First-principles data

Compound, Space group, System, Functional, Result, experiment
KNaBiAs, "P2₁/c, monoclinic", -, r2SCAN+rVV10, volume 31.6 Å³ per atom, -
LaNi₃B, "Imma, orthorhombic", -, r²SCAN, bulk modulus 127 GPa, -
ThIrGe₂, "Cmcm, orthorhombic", -, r²SCAN, energy of formation -0.85 eV per atom, -
Zn₂In(BO₃)Br₂, "R3, rhombohedral", -, r²SCAN, net moment 0.00 μB per atom, -
MgZnTe2, P63mc, -, GGA-PBEsol, density 4.674 g/cm³; mean distance to the nearest neighbour 2.671 Å; lattice constant a 4.405 Å; lattice constant c 14.58 Å; mean distance from the Te site to its 4 nearest neighbours 2.711 Å, -
Ni₃Cl₈, "P-3m1, trigonal", -, r²SCAN, density 3.00 g/cm³; energy above competing phases 191 meV/atom; cohesive energy 2.92 eV/atom, -
MnCoRhSb, "F-43m, cubic", -, r²SCAN, largest atomic moment 3.88 μB; magnetisation 1.19 T; size of the spin polarisation at Fermi level 100 %; lead of parallel spins over the best other order 51 meV per magnetic atom, "MnCoRhSb (alloy, F-43m): saturation moment per atom 1.375 μB (5 K, SQUID magnetometry)"
MnCrGeO₆, "P4₂nm, tetragonal", -, r2SCAN+U, bulk modulus 253 GPa, -
ScCoP, "Pnma, orthorhombic", no spin, r²SCAN, volume 13.5 Å³ per atom, -
tetragonal WB, -, -, GGA-PBEsol, bulk modulus 362 GPa, "bulk modulus 381 GPa (powder, radial X-ray diffraction in a diamond anvil cell to 36 GPa)"
1T-SnSe₂, -, "freestanding sheet, 3 layers", PBE+D3(BJ), cleavage energy 0.38 J/m², -
ordered Mg₀.₅Cd₀.₅SiAs₂, "P222₁, orthorhombic", -, r²SCAN, electronic permittivity 9.93, -
Ca₂MgTl₃, "P4/mmm, tetragonal", "wavelength: 250, thickness: 10", GGA-PBE, least plasma energy over polarisations 5.85 eV; reflectance at 250 nm 63 %; plasmonic quality −ε1/ε2 at 250 nm 1.50; lightness L* 81; redness a* 3; yellowness b* -6, -
CuPt-ordered InP₀.₅As₀.₅, -, -, PET-OMAD-S (machine-learned potential), bulk modulus 59 GPa, -
C15 ScCo₂, -, -, r²SCAN, density 6.60 g/cm³; energy above competing phases -49 meV/atom; cohesive energy 4.77 eV/atom; states at Fermi level 0.98 per eV per atom, -
Li₂MoO₄, "I-42m, tetragonal", -, r²SCAN, volume 13.3 Å³ per atom, "Li2MoO4 (R-3): volume 13.49 Å³/atom (150 K, diffraction)"
monoclinic ZrO₂, -, at 6 GPa, GGA-PBE, theoretical band gap 3.73 eV, ZrO2 (P21/c) at ambient pressure: band gap 5.5 eV
NbP, P-6m2, -, GGA-PBEsol, elastic Debye temperature 565.3 K, -
CaGe₂, "I4/mmm, tetragonal", -, GGA-PBEsol, density of states within about 0.2 eV of the Fermi level 0.487 states/eV per atom; mean Fermi velocity 6.005 10⁵ m/s, -
B2 YMg, "Pm-3m, cubic", -, r²SCAN, energy of formation -0.11 eV per atom, formation enthalpy -25.3 kJ/mol (by calorimetry)
ZrPtAu, "Pnma, orthorhombic", -, GGA-PBEsol, energy of formation -0.90 eV per atom, -
(HCl)(AsCl₄)(Cl₂)Cl, "P-1, triclinic", -, r2SCAN+rVV10, energy of formation -0.54 eV per atom, -
CuAg₃Br₄, "Pm-3m, cubic", -, GFN1-xTB (tight binding), bulk modulus 58 GPa, -
CaHgSi, P63/mmc, -, r2SCAN+rVV10, density 6.46 g/cm³; energy above competing phases 40 meV/atom; cohesive energy 3.05 eV/atom; states at Fermi level 0.15 per eV per atom, -
L10 NiZn, -, pH: 7, "a Pourbaix diagram (r2SCAN, with tabulated energies of ions and oxides)", "driving force to decompose in water at pH 7 and 0 V 0.27 eV per atom; share of its atoms other than O and H that dissolve or leave as gas at pH 7 and 0 V 50 %; volume of the solids with oxygen that it turns into at pH 7 and 0 V, over its own 0.0", -
AgAsO3, R-3, -, r2SCANh, theoretical least direct gap 1.98 eV; density 6.49 g/cm³, -
Ca₃MgSe₄, "I4/mmm, tetragonal", -, HSE, net moment 0.00 μB per atom, -
Ba₂HfSbO₆, "Cmmm, orthorhombic", -, r²SCAN, volume 14.9 Å³ per atom, -
Ruddlesden–Popper Cs₂PbI₂Cl₂, -, -, HSEsol, net moment 0.00 μB per atom, -
NdBiO₄, "C2/c, monoclinic", -, "r2SCAN, of the electrons alone, at long wavelengths", refractive index 2.284; birefringence 0.172, -
Li₅Zn₂P₃, "P3m1, trigonal", -, r²SCAN, net moment 0.00 μB per atom, -
Ta₇Ni₆, "R-3m, rhombohedral", -, r²SCAN, density 14.51 g/cm³; energy above competing phases 13 meV/atom; cohesive energy 6.70 eV/atom; states at Fermi level 0.96 per eV per atom, -